DFT results

compound & symmetry & theory & bulk modulus K [GPa] & measured \\
\hline
Mn$_4$CoGa$_3$ & Im$\bar{3}$m, cubic & r2SCAN & 119 & - \\
Mo$_4$CuAl$_3$ & P3m1, trigonal & EAM (force field) & 94 & - \\
Ir$_2$InSb & P$\bar{6}$m2, hexagonal & r2SCAN & 167 & - \\
HfAuAl & P$\bar{6}$m2, hexagonal & r2SCAN & 146 & - \\
Eu$_2$P$_3$O$_{10}$ & Cm, monoclinic & r2SCAN & 82 & - \\
Y2Mo3O12 & C2/c & r2SCAN & 79 & - \\
Ca19In8N7 & Fm-3m & r2SCAN & 51 & - \\
Ca3YZn4 & Amm2 & r2SCAN & 40 & - \\
Pb$_2$SBr$_2$ & R$\bar{3}$m, rhombohedral & rVV10 & 26 & - \\
WPd$_6$Ag & P4/mmm, tetragonal & r2SCAN & 190 & - \\
CoSn$_2$ & Cmce, orthorhombic & r2SCAN & 74 & - \\
Y$_3$Ag$_4$Ga$_2$ & C2/m, monoclinic & r2SCAN & 78 & - \\
Mg$_{14}$ZnCrO$_{16}$ & Pmmm, orthorhombic & r2SCAN+U & 168 & - \\
Zn$_3$BeS$_4$ & Pmn2$_1$, orthorhombic & r2SCAN & 82 & - \\
Mg4TeSe3 & R3m & r2SCAN+rVV10 & 47 & - \\
Mg$_2$Pd$_4$Ga$_3$ & C2/m, monoclinic & r2SCAN & 105 & - \\
ZrPd$_8$ & I4/mmm, tetragonal & GFN1-xTB (tight binding) & 136 & - \\
AgSbTe$_2$ & Cmmm, orthorhombic & PBEsol & 62 & AgSbTe2 (Fm-3m): bulk modulus = 45 GPa \\
TiNbAlC & P6$_3$mc, hexagonal & r2SCAN & 168 & TiNbAlC (alloy, P63/mmc): bulk modulus = 183 GPa (synchrotron XRD in diamond anvil cell) \\
HoNiSn & P$\bar{6}$2m, hexagonal & r2SCAN & 105 & - \\
L12 Zr$_3$Al & - & PBE & 100 & - \\
Ni2CuAl & P4/mmm & HISS & 181 & - \\
TiTa$_2$SiC$_4$ & P3m1, trigonal & PBEsol & 202 & - \\
NaYSe2 & R-3m & r2SCAN & 42 & - \\